Calculations on a-ZrOxNy (N/(N+O) = 0.5) with r2SCAN+rVV10 (remark: a learned potential made the glass) yield a vibrational entropy at 300 K of 2.29 k_B per atom and a zero-point energy (ZPE) of 68.3 meV atom⁻¹.

Calculations on Ba₂LaPtO₆ [Fm3̄m, cubic] with r2SCAN meta-GGA yield an E_hull of 0.0 meV atom⁻¹, a cohesive energy of the solid of 5.49 eV/atom, a density of states at the Fermi energy of 0.49 per eV per atom, a band-structure Sommerfeld coefficient γ_band of 11.6 mJ/(mol K²), a mass per unit volume of 7.39 g/cm3 and an E_form (SOC) of -2.439 eV/atom.

Calculations on Sc3P2Se [I4/mmm] with r2SCAN meta-GGA yield an E_hull of 36 meV atom⁻¹, a cohesive energy of the solid of 5.35 eV/atom, a density of states at the Fermi energy of 0.27 per eV per atom, a band-structure Sommerfeld coefficient γ_band of 3.84 mJ/(mol K²) and a mass per unit volume of 3.96 g/cm3.

Calculations on BaAg₄F₁₂ [Im3̄m, cubic] with r2SCAN meta-GGA yield an E_hull of 32 meV atom⁻¹, a cohesive energy of the solid of 3.19 eV/atom, a density of states at the Fermi energy of 0.33 per eV per atom, a band-structure Sommerfeld coefficient γ_band of 13.4 mJ/(mol K²) and a mass per unit volume of 4.47 g/cm3.

With r2SCAN meta-GGA, we obtain for Ti₃Ru₂Zn [P4/mmm, tetragonal] an E_hull of 18 meV atom⁻¹, a cohesive energy of the solid of 5.31 eV/atom, a density of states at the Fermi energy of 0.19 per eV per atom, a band-structure Sommerfeld coefficient γ_band of 2.76 mJ/(mol K²) and a mass per unit volume of 7.76 g/cm3.

With r2SCAN meta-GGA, we obtain for Ca₃SnH₂ [Cmcm, orthorhombic] a 50 K vibrational entropy of 19.2 J/(mol K), a 100 K vibrational entropy of 57.0 J/(mol K), a 200 K vibrational entropy of 114.6 J/(mol K), a 298 K vibrational entropy of 154.2 J/(mol K), a 600 K vibrational entropy of 237.0 J/(mol K) and a 1000 K vibrational entropy of 306.6 J/(mol K).

With r2SCAN meta-GGA, we obtain for La2CoPtC [P4/mmm] an E_hull of 87 meV atom⁻¹, a cohesive energy of the solid of 5.74 eV/atom, a density of states at the Fermi energy of 0.45 per eV per atom, a band-structure Sommerfeld coefficient γ_band of 5.30 mJ/(mol K²), a mass per unit volume of 8.83 g/cm3 and an E_form (SOC) of -0.548 eV/atom.

With r2SCAN meta-GGA, we obtain for Sc₂RuAu [Fm3̄m, cubic] an E_hull of 86 meV atom⁻¹, a cohesive energy of the solid of 5.15 eV/atom, a density of states at the Fermi energy of 0.54 per eV per atom, a band-structure Sommerfeld coefficient γ_band of 5.08 mJ/(mol K²), a mass per unit volume of 9.11 g/cm3 and an E_form (SOC) of -0.730 eV/atom.

With DFT (PBEsol), we obtain for SbInTe₂ [R3̄m, rhombohedral] a lowest Γ-point phonon frequency excluding acoustic modes (imaginary reported as negative) of 54.19 cm-1, a mean linear thermal expansivity at 300 K of 18.87 ppm/K, a mean Gruneisen parameter ⟨γ⟩ (300 K) of 1.714, a constant-pressure heat capacity (Cp) at 300 K of 101.24 J/(mol K) and an entropy at 298.15 K of 199.64 J/(mol K).

With r2SCAN meta-GGA, we obtain for Y3Cu2CmO8 [P4mm] an E_hull of 26 meV atom⁻¹, a cohesive energy of the solid of 6.23 eV/atom, a density of states at the Fermi energy of 0.10 per eV per atom, a band-structure Sommerfeld coefficient γ_band of 0.28 ×10⁻⁴ k_B/K per atom, a mass per unit volume of 7.27 g/cm3 and a M_tot of 0.00 μB per formula unit.

With r2SCAN meta-GGA, we obtain for SrPd₂In₄ [Pnma, orthorhombic] an E_hull of 28 meV atom⁻¹, a cohesive energy of the solid of 3.39 eV/atom, a density of states at the Fermi energy of 0.39 per eV per atom, a band-structure Sommerfeld coefficient γ_band of 6.37 mJ/(mol K²) and a mass per unit volume of 8.01 g/cm3.

With PBEsol+DMFT at 600 K with a fixed double counting, we obtain for ZrTi2Bi [Cmcm] a proportion of states on the magnetic ions at the poorer edge of the DMFT band gap, defined as 0 if the gap is absent or set by a broad band of 0.00 % and an electronic heat capacity coefficient by DMFT of 10.52 mJ/(mol K²).

With r2SCAN meta-GGA, we obtain for EuTiO3 [Pm-3m] an E_hull of 15 meV atom⁻¹, a cohesive energy of the solid of 6.53 eV/atom, a density of states at the Fermi energy of 0.26 per eV per atom, a band-structure Sommerfeld coefficient γ_band of 3.10 mJ/(mol K²) and a mass per unit volume of 6.94 g/cm3. Experiment gives EuTiO3 (Pm-3m) a density of 6.952 g/cm³ (perovskite type, X-ray cell volume).

With r2SCAN meta-GGA, we obtain for Sr₂Ir₃ZnSn₄ [P4̄m2, tetragonal] an E_hull of 78 meV atom⁻¹, a cohesive energy of the solid of 4.41 eV/atom, a density of states at the Fermi energy of 0.61 per eV per atom, a band-structure Sommerfeld coefficient γ_band of 14.5 mJ/(mol K²), a mass per unit volume of 9.46 g/cm3 and an E_form (SOC) of -0.450 eV/atom.

With PBEsol+DMFT, we obtain for WMo2Re [P4/mmm] an electronic specific-heat coefficient γ of 8.468 mJ/(mol K²).

With r2SCAN, quasi-harmonic to first order, at constant pressure, with the electrons' part, if any, we obtain for YNi₄Ge₂ [P4₂/mnm, tetragonal] a Cp(300 K) from r2SCAN of 170.8 J/(mol K).

Calculations on Zr18Co5Sn4 [Pm] with r2SCAN meta-GGA yield an E_hull of 36 meV atom⁻¹, a cohesive energy of the solid of 5.48 eV/atom, a density of states at the Fermi energy of 0.97 per eV per atom, a band-structure Sommerfeld coefficient γ_band of 61.6 mJ/(mol K²), a mass per unit volume of 7.19 g/cm3 and an E_form (SOC) of -0.333 eV/atom.

Calculations on NaPr₂(SO₄)₂F₃ [C2/c, monoclinic] with r2SCAN meta-GGA yield a 50 K vibrational entropy of 22 J/(mol K), a 100 K vibrational entropy of 91 J/(mol K), a 200 K vibrational entropy of 222 J/(mol K), a 298 K vibrational entropy of 326 J/(mol K), a 600 K vibrational entropy of 552 J/(mol K) and a 1000 K vibrational entropy of 741 J/(mol K).

Calculations on RbLiCuSe₂ [I4̄m2, tetragonal] with PBEsol+DMFT yield an electronic specific-heat coefficient γ of 7.020 mJ/(mol K²).

With r2SCAN meta-GGA, we obtain for BaCu3Se3 [Pm-3n] an E_hull of 16 meV atom⁻¹, a cohesive energy of the solid of 3.85 eV/atom, a density of states at the Fermi energy of 0.24 per eV per atom, a band-structure Sommerfeld coefficient γ_band of 3.99 mJ/(mol K²) and a mass per unit volume of 6.03 g/cm3.

Calculations on TiTa₃SSe₇ [Pm, monoclinic] with PBEsol+DMFT yield an electronic specific-heat coefficient γ of 26.48 mJ/(mol K²).

With r2SCAN, quasi-harmonic to first order, at constant pressure, with the electrons' part, if any, we obtain for CaCuPt₂O₆ [Cmmm, orthorhombic] a Cp(300 K) from r2SCAN of 187 J/(mol K).

With r2SCAN meta-GGA, we obtain for TiVPd [P4/nmm] an E_hull of 12 meV atom⁻¹, a cohesive energy of the solid of 4.85 eV/atom, a density of states at the Fermi energy of 0.84 per eV per atom, a band-structure Sommerfeld coefficient γ_band of 5.94 mJ/(mol K²) and a mass per unit volume of 7.58 g/cm3.

With r2SCAN+rVV10, quasi-harmonic to first order, at constant pressure, with the electrons' part, if any, we obtain for LiAlP₂S₆ [P3̄1c, trigonal] a Cp(300 K) from r2SCAN of 210 J/(mol K).

Calculations on ScNb₅ [Cmmm, orthorhombic] with r2SCAN meta-GGA yield an E_hull of 104 meV atom⁻¹, a cohesive energy of the solid of 5.93 eV/atom, a density of states at the Fermi energy of 1.22 per eV per atom, a band-structure Sommerfeld coefficient γ_band of 17.28 mJ/(mol K²) and a mass per unit volume of 7.50 g/cm3.

With a learned potential, harmonic, on a structure that the potential relaxed and DFT didn't, we obtain for 3C-AlN a MLIP ratio of the top to the bottom of the first phonon gap (1 if gapless) of 1.09, a zero-point energy from a machine-learned potential of 99.8 meV atom⁻¹ and a vibrational entropy at 298 K from a machine-learning potential of 19.4 J/(mol K). When AlN (P63mc) is measured, the standard entropy is 20.2 J/(mol K) (298.15 K, evaluated compilation).

Calculations on SnGe₂As₃ [C2/m, monoclinic] with r2SCAN+rVV10 yield a 50 K vibrational entropy of 29.4 J/(mol K), a 100 K vibrational entropy of 78.6 J/(mol K), a 200 K vibrational entropy of 158.4 J/(mol K), a 298 K vibrational entropy of 212.4 J/(mol K), a 600 K vibrational entropy of 313.8 J/(mol K) and a 1000 K vibrational entropy of 389.4 J/(mol K).

With r2SCAN meta-GGA, we obtain for Ni₅GaSb [P4/mmm, tetragonal] an E_hull of 47 meV atom⁻¹, a cohesive energy of the solid of 4.28 eV/atom, a density of states at the Fermi energy of 0.34 per eV per atom, a band-structure Sommerfeld coefficient γ_band of 5.67 mJ/(mol K²), a mass per unit volume of 8.90 g/cm3 and an E_form (SOC) of -0.184 eV/atom.

Calculations on Sc₁₁Pd₄Al₉ [Cmmm, orthorhombic] with r2SCAN meta-GGA yield an E_hull of 0.0 meV atom⁻¹, a cohesive energy of the solid of 4.55 eV/atom, a density of states at the Fermi energy of 0.47 per eV per atom, a band-structure Sommerfeld coefficient γ_band of 26.4 mJ/(mol K²) and a mass per unit volume of 4.26 g/cm3.

With r2SCAN+DMFT at 600 K with a fixed double counting, we obtain for Ti₂Ni [I4/mmm, tetragonal] a proportion of states on the magnetic ions at the poorer edge of the DMFT band gap, defined as 0 if the gap is absent or set by a broad band of 0.00 % and an electronic heat capacity coefficient by DMFT of 5.61 mJ/(mol K²).

With r2SCAN meta-GGA, we obtain for Y₃NiRh₂ [P4/mmm, tetragonal] an E_hull of 24 meV atom⁻¹, a cohesive energy of the solid of 5.33 eV/atom, a density of states at the Fermi energy of 0.53 per eV per atom, a band-structure Sommerfeld coefficient γ_band of 7.44 mJ/(mol K²) and a mass per unit volume of 7.47 g/cm3.

Calculations on Y₃Mg₃Pd₂Zn [P6̄2m, hexagonal] with r2SCAN meta-GGA yield an E_hull of 15 meV atom⁻¹, a cohesive energy of the solid of 3.57 eV/atom, a density of states at the Fermi energy of 0.77 per eV per atom, a band-structure Sommerfeld coefficient γ_band of 16.38 mJ/(mol K²) and a mass per unit volume of 5.21 g/cm3.